Calculated properties

* BaLaGaS4 [P21/m]: r²SCAN+rVV10 m*_DOS (electrons) 0.70 mₑ, effective density of states in the conduction band at 300 K 1.5e+19 cm⁻³, splitting between the lowest and second-lowest conduction bands 0.98 eV, mh 0.69 mₑ, hole DOS mass mdh 1.4 mₑ, effective density of states for holes at T = 300 K 4.2e+19 cm⁻³
* V2O5 [Cmcm]: HSE06 computed energy band gap of an isolated layer 3.77 eV
* ScZrCo2 [P4/mmm]: r2SCAN formation energy per atom -0.34 eV per atom
* Sr3Ga2As4 [C2/m]: PET-OMAD-S (machine-learned potential) shear modulus (VRH average) 14.30 GPa, Young's modulus (Voigt–Reuss–Hill average) 38.01 GPa, Poisson's ratio (Voigt–Reuss–Hill average) 0.329, polycrystalline P-wave velocity 3.329 km s⁻¹, transverse sound velocity vt of the polycrystalline aggregate 1.682 km s⁻¹, elastic-constant Debye temperature TD 190.4 K
* Mg3Au2Zn2P4 [P-3m1]: r2SCAN imaginary dielectric function ε2 (interband only) at 0.5 eV 16, imaginary dielectric function ε2 (interband only) at 0.75 eV 15, imaginary dielectric function ε2 (interband only) at 1 eV 8.2, imaginary dielectric function ε2 (interband only) at 1.25 eV 5.5, imaginary dielectric function ε2 (interband only) at 1.5 eV 4.3, imaginary dielectric function ε2 (interband only) at 2 eV 8.6
* ZnS (zinc sulfide) [P3m1], (11-20) surface plane, ZnS-terminated, with ZnS beneath: r2SCAN computed band gap energy at the crystal face 2.74 eV
* ScZr2Rh4Zn [R-3m], +1.5% biaxial strain in the (11-20) plane: r2SCAN electronic DOS in a window of about ±0.2 eV centered on the Fermi energy 0.567 states/eV per atom, strain energy 3.980 meV per atom, mean biaxial stress (tension positive) 2.692 GPa
* ZnIn2SnP4 [I-42m], interstitial H: r²SCAN with HSE06 band edges trap level Et − Ev (+/−) 1.18 eV, trap depth Ec − Et (+/−) 0.28 eV
* Sr2IrPt3Al4 [P-4m2]: r2SCAN resistivity ρ at 300 K 23.0 μΩ cm
* MgCoAl4O8 [F-43m]: PBEsol+DMFT largest lasting magnetic moment of any d shell in the paramagnetic regime 2.866 μB, largest unscreened (instantaneous) d-shell local moment 2.888 μB
* Au8Ag [I4/mmm]: EAM (force field) (remark: without LO-TO splitting) ω_max(Γ) 135 1/cm
* In2Ti6Si2O(PO4)12 [R-3]: HSE06 computed Eg (direct) 4.49 eV, computed energy gap including spin-orbit interaction 4.49 eV
* tetragonal ZnGeAs2(101)/tetragonal ZnSnP2(101) stack, fit 3: HSE06 (remark: not checked against measurements) hole barrier from the film into the substrate 0.43 eV, electron barrier from the substrate into the film -0.24 eV
* Y2MnPt4Ga3 [P-4m2]: r2SCAN ħω_p 2.33 eV, r.m.s. Fermi speed 2.69 ×10⁵ m/s, figure of merit ρ0λ 28.0 ×10⁻¹⁶ Ω m², minimum plasma frequency 1.94 eV, plasma frequency along the direction where it is highest 2.51 eV, resistivity scaling figure of merit ρλ for the best axis 25.4 ×10⁻¹⁶ Ω m²
* amorphous Si0.5Al0.35Sr0.15O1.413N0.175: r²SCAN+rVV10 (remark: a learned potential made the glass) constant-volume specific heat (harmonic approximation, 100 K) 0.238 J/(g K), constant-volume specific heat (harmonic approximation, 150 K) 0.373 J/(g K), constant-volume specific heat (harmonic approximation, 200 K) 0.487 J/(g K), constant-volume specific heat (harmonic approximation, 250 K) 0.582 J/(g K), constant-volume specific heat (harmonic approximation, 300 K) 0.660 J/(g K), constant-volume specific heat (harmonic approximation, 400 K) 0.774 J/(g K)
* rock-salt zinc oxide: HSE06 mean atomic volume 9.8 Å3/atom; vs lab value: ZnO (P63mc): volume 11.80 Å³/atom (diffraction)
* Ba3In2(AsO4)4 [P21/c]: r²SCAN + SOC hole-band spin splitting 0.00 meV, k-linear spin-splitting coefficient of the valence band 0.00 eV Å, energy separation of the spin-split conduction bands 0.00 meV, spin-splitting coefficient αCB 0.00 eV Å
* rutile germanium dioxide [P42/mnm], V_{O}–Si_{Ge} pair: HSE06 pairing energy for Fermi level at the valence band maximum (energy cost of separating the pair) 0.25 eV, pairing energy for Fermi level in the middle of the gap (energy cost of separating the pair) 0.25 eV, pairing energy for Fermi level at the conduction band minimum (energy cost of separating the pair) 0.12 eV, pairing energy for neutral defects (energy cost of separating the pair) 0.12 eV
* C6H6AlIO2 [P-1], at 1 GPa: rev-vdW-DF2 (remark: doubtful) conduction-band effective mass 4.45 mₑ
* SrO2 (strontium peroxide) [Cmcm]: PBEsol lowest zone-center optical phonon frequency (negative if imaginary) 105.2 1/cm, relative permittivity εr (electronic contribution, averaged over directions) 2.861, static refractive index n(0) averaged over directions 1.691
* Ti4Ru3Ga [P4/mmm]: r2SCAN reflectance (λ = 450 nm) 59 %, reflectance (λ = 550 nm) 56 %, reflectance (λ = 633 nm) 57 %, reflectance (λ = 650 nm) 57 %
* Y4MgGe4 [Pnma]: r2SCAN mean atomic volume 22.7 Å3/atom
* LaPdPtZn [R3m]: r2SCAN absolute value of eQV_zz/h at the palladium nucleus 138 MHz, highest pure quadrupole resonance frequency of palladium 41.4 MHz, Vzz at the Zn nucleus 7.65 ×10²¹ V/m², asymmetry parameter of the electric field gradient at Zn 0.00, absolute value of eQV_zz/h at the zinc nucleus 22.6 MHz, highest pure quadrupole resonance frequency of zinc 6.77 MHz
* NaNi28Zn22Ga5(001) slab [C2/m]: RPBE RPBE-calculated oxygen adsorption energy ΔE_O* 0.16 eV, ΔE_CO* (RPBE) -1.47 eV, E_ads(O) − E_ads(CO) (RPBE) 1.63 eV
* ordered Ta0.5Nb0.5VC [P3m1]: MACE-MPA-0 (machine-learned potential) K0 238 GPa
* RbK2Tl2Cl5 [Immm]: r²SCAN+rVV10 number of 4p electrons per rubidium atom in filled states 6.0, rubidium 4p band centre (filled states only, valence band top at zero) -9.50 eV, number of 3p electrons per potassium atom in filled states 6.0, potassium 3p band centre (filled states only, valence band top at zero) -12.22 eV, number of 6s electrons per thallium atom in filled states 1.9, thallium 6s band centre (filled states only, valence band top at zero) -3.38 eV
* Zn17Ga2 [R-3m]: r2SCAN imaginary dielectric function ε2 (interband only) at 3 eV 8.5, imaginary dielectric function ε2 (interband only) at 5 eV 1.8
* Mg2Rh2Ge3 [C2/m]: r2SCAN 11 component of the elastic stiffness tensor in Voigt notation 180 GPa, 12 component of the elastic stiffness tensor in Voigt notation 72.9 GPa, 13 component of the elastic stiffness tensor in Voigt notation 70.8 GPa, 22 component of the elastic stiffness tensor in Voigt notation 211 GPa, 23 component of the elastic stiffness tensor in Voigt notation 100 GPa, 33 component of the elastic stiffness tensor in Voigt notation 182 GPa
* CaMgSi (calcium magnesium silicide) [Pnma], small hole polaron: r2SCAN (remark: no self-trapped carrier was found) polaron stabilization energy 0.00 eV
* titanite-type CaGe2O5 [C2/c], p-type conduction: r²SCAN + SOC Seebeck coefficient at 900 K and a carrier concentration of 1e+18 cm⁻³ 814 μV K⁻¹, Seebeck coefficient at 900 K and a carrier concentration of 1e+19 cm⁻³ 616 μV K⁻¹, Seebeck coefficient at 900 K and a carrier concentration of 1e+20 cm⁻³ 417 μV K⁻¹, Seebeck coefficient at 900 K and a carrier concentration of 1e+21 cm⁻³ 219 μV K⁻¹
* Sb2OTe2 [C2/m]: r²SCAN+rVV10 46 component of the elastic stiffness tensor in Voigt notation -6.3 GPa
* VWPt2 [Cmmm]: r²SCAN + SOC orbital moment per W atom (M ∥ a) -0.010 μB, orbital moment μL of V for b-axis magnetisation -0.019 μB, orbital moment μL of W for b-axis magnetisation -0.029 μB